First-principles data

| crystal | symmetry | system | method | result | measured |
|---|---|---|---|---|---|
| aluminum (Al) | Fm-3m, no. 225 | - | PBEsol | cell length a 4.014 Å; ρ 2.770 g/cm^3; mean NN distance 2.839 Å; shortest Al–neighbor distance in the first coordination shell 2.839 Å; distance from Al to its farthest first-shell neighbor 2.839 Å | a = 4.05 Å (fcc, 298 K, X-ray diffraction), density = 2707 kg/m³ (293 K, 99.5% pure) |
| Ag5InSbSn | Pmm2, no. 25 | - | PBEsol | cell length a 4.845 Å; lattice parameter c 5.179 Å; ρ 9.587 g/cm^3; mean NN distance 2.914 Å; shortest Sn–neighbor distance in the first coordination shell 2.927 Å | - |
| marcasite-type iron diselenide | - | +1.2% (100) biaxial strain | PBEsol | cell length a 4.690 Å; b-axis lattice constant 5.763 Å; lattice parameter c 3.591 Å; ρ 7.315 g/cm^3; mean NN distance 2.349 Å; shortest Fe–neighbor distance in the first coordination shell 2.349 Å | FeSe2 (oP6, Pnnm): a = 4.8 Å (on the paper's own axes); unstrained FeSe2 (Pnnm): density = 7.134 g/cm³ (300 K) |
| ReO3-type tungsten trioxide | - | - | PBEsol | cell length a 3.808 Å; ρ 6.973 g/cm^3; mean NN distance 1.904 Å; shortest W–neighbor distance in the first coordination shell 1.904 Å; distance from W to its farthest first-shell neighbor 1.904 Å | a = 3.772 Å (powder); WO3 (P21/c): density = 7.16 g/cm³ |
| Zr2N2S | P-3m1 | +3% biaxial strain in the (0001) plane | PBEsol | cell length a 3.700 Å; lattice parameter c 6.219 Å; ρ 5.463 g/cm^3; mean NN distance 2.256 Å; shortest S–neighbor distance in the first coordination shell 2.823 Å; distance from S to its farthest first-shell neighbor 3.109 Å | unstrained Zr2N2S (P-3m1): a = 3.605, c = 6.412 Å (diffraction) |
| rosiaite-type lead metaantimonate | - | - | PBEsol | cell length a 5.334 Å; lattice parameter c 5.366 Å; ρ 6.866 g/cm^3; mean NN distance 2.070 Å | a = 5.298, c = 5.375 Å (hexagonal, X-ray diffraction) |
| CaCdO2 | P4/mmm, no. 123 | Ga replacing Cd (GaCd), +3.6% (001) epitaxial strain, dopant fraction 1/8 | PBE | cell length a 3.521 Å; lattice parameter c 4.641 Å; average distance from the dopant site to its 6 nearest neighbors 2.138 Å; relative change in volume per atom -0.566 % | - |
| cubic potassium tantalate | - | under an applied pressure of 5 GPa | PBEsol | cell length a 3.959 Å; ρ 7.171 g/cm^3; mean NN distance 2.144 Å; shortest Ta–neighbor distance in the first coordination shell 1.980 Å; distance from Ta to its farthest first-shell neighbor 1.980 Å; relative volume change -2.299 % | KTaO3 (cubic perovskite, Pm-3m) at ambient pressure: a = 3.99 Å, density = 7.012 g/cm³ |
| Li2PdO2 | Immm | - | PBEsol | cell length a 2.998 Å; b-axis lattice constant 3.764 Å; lattice parameter c 9.103 Å; ρ 4.924 g/cm^3; mean NN distance 1.949 Å; shortest O–neighbor distance in the first coordination shell 1.928 Å | a = 2.975, b = 3.74, c = 9.354 Å (diffraction, on the paper's own axes), density = 4.85 g/cm³ (Li2CuO2 type, single crystal, X-ray density, single-crystal X-ray diffraction) |
| ordered Cd0.75Zn0.25S | P3m1, no. 156 | - | PBEsol | cell length a 4.031 Å; lattice parameter c 13.29 Å | - |
| ditantalum silicide (Ta2Si) | I4/mcm, no. 140 | under an applied pressure of 16 GPa | PBEsol | cell length a 6.015 Å; lattice parameter c 4.930 Å; ρ 14.52 g/cm^3; mean NN distance 2.534 Å; shortest Ta–neighbor distance in the first coordination shell 2.568 Å; distance from Ta to its farthest first-shell neighbor 3.187 Å | Ta2Si (C16, I4/mcm) at ambient pressure: density = 13.5 g/cm³; Ta2Si (tetragonal, I4/mcm) at ambient pressure: a = 6.157 Å |
| A15 Mo3Os | Pm-3n, no. 223 | - | PBEsol | cell length a 4.942 Å; ρ 13.15 g/cm^3; mean NN distance 2.544 Å | a = 4.973 Å (A15), density = 13.1 g/cm³ (approximate) |
| vanadium ditelluride (VTe2) | - | 2D slab, bilayer, 180° twist, Te above subsurface Te | PBE+D3(BJ) | cell length a 3.519 Å; mean NN distance 2.678 Å; vertical height h between the lowest and highest atoms 10.14 Å; distance between the centres of the two layers 6.636 Å | - |
| C | Fd-3m | at 4 GPa | PBEsol | cell length a 3.546 Å; ρ 3.577 g/cm^3; mean NN distance 1.536 Å; shortest C–neighbor distance in the first coordination shell 1.536 Å; distance from C to its farthest first-shell neighbor 1.536 Å; relative volume change -0.869 % | C (diamond (bort), Fd-3m) at ambient pressure: density = 3.5 g/cm³; C (diamond, Fd-3m) at ambient pressure: a = 3.57 Å (natural diamond) |
| Pt2Al3 | P-3m1 | - | PBEsol | cell length a 4.203 Å; lattice parameter c 5.187 Å; ρ 9.860 g/cm^3; mean NN distance 2.514 Å | a = 4.209 Å (hexagonal); Pt2Al3 (phase not stated): density = 9.862 g/cm³ (phase stable below 1794 K, X-ray) |
| ordered W0.75Mo0.25O3 | P4/mmm, no. 123 | under uniaxial strain of -1% in the [001] direction | PBEsol | cell length a 7.613 Å; lattice parameter c 3.766 Å; ρ 6.387 g/cm^3; mean NN distance 1.892 Å; shortest O–neighbor distance in the first coordination shell 1.883 Å; distance from O to its farthest first-shell neighbor 1.908 Å | - |
| anti-rutile dititanium nitride | - | +2.4% (001) biaxial strain | PBEsol | cell length a 5.021 Å; lattice parameter c 2.970 Å; ρ 4.867 g/cm^3; mean NN distance 2.063 Å; shortest Ti–neighbor distance in the first coordination shell 2.063 Å; distance from Ti to its farthest first-shell neighbor 2.119 Å | unstrained Ti2N (P42/mnm): a = 4.945, c = 3.034 Å (database), density = 4.91 g/cm³ (X-ray density) |
| Al2AsIn2PSb2 | Pmm2, no. 25 | Sn replacing Al (SnAl) (next to 2 P and 2 Sb), x_Sn = 25% | PBE | cell length a 4.448 Å; b-axis lattice constant 4.369 Å; lattice parameter c 12.33 Å; average distance from the dopant site to its 4 nearest neighbors 2.790 Å; relative change in volume per atom 4.055 % | - |
| TaGa3 | I4/mmm | +1.2% biaxial strain in the (001) plane | PBEsol | cell length a 3.822 Å; lattice parameter c 8.582 Å; ρ 10.34 g/cm^3; mean NN distance 2.702 Å; shortest Ta–neighbor distance in the first coordination shell 2.702 Å; distance from Ta to its farthest first-shell neighbor 2.873 Å | unstrained TaGa3 (I4/mmm): a = 3.79, c = 8.94 Å (diffraction) |
| rutile-type ruthenium dioxide | - | - | PBEsol | cell length a 4.466 Å; lattice parameter c 3.092 Å; ρ 7.167 g/cm^3; mean NN distance 1.933 Å; shortest Ru–neighbor distance in the first coordination shell 1.933 Å; distance from Ru to its farthest first-shell neighbor 1.972 Å | a = 4.51, c = 3.11 Å (tetragonal), density = 6.97 g/cm³ (rutile) |
| Si2GeSn | P-4m2 | -1.5% biaxial strain in the (001) plane | r²SCAN | cell length a 4.020 Å; lattice parameter c 5.866 Å; ρ 4.335 g/cm^3; mean NN distance 2.457 Å; shortest Si–neighbor distance in the first coordination shell 2.425 Å; distance from Si to its farthest first-shell neighbor 2.555 Å | - |
| lithium cyanamide (Li2CN2) | I4/mmm, no. 139 | - | PBEsol | cell length a 3.658 Å; lattice parameter c 8.694 Å; ρ 1.539 g/cm^3; mean NN distance 1.563 Å; shortest Li–neighbor distance in the first coordination shell 2.056 Å; distance from Li to its farthest first-shell neighbor 2.056 Å | a = 3.687, c = 8.668 Å (diffraction), density = 1.51 g/cm³ (tetragonal) |
| Li2MnN2 | P-3m1, no. 164 | C replacing N (CN), 1 out of 18 | PBEsol | cell length a 2.989 Å; lattice parameter c 5.335 Å; average distance from the dopant site to its 6 nearest neighbors 1.988 Å; relative change in volume per atom 0.452 % | - |
| cubic perovskite SrTaO3 | Pm-3m | - | r²SCAN | cell length a 4.031 Å | SrTaO3 (Pm-3m): a = 4.05 Å (film, 74 nm, FFT of cross-sectional TEM image) |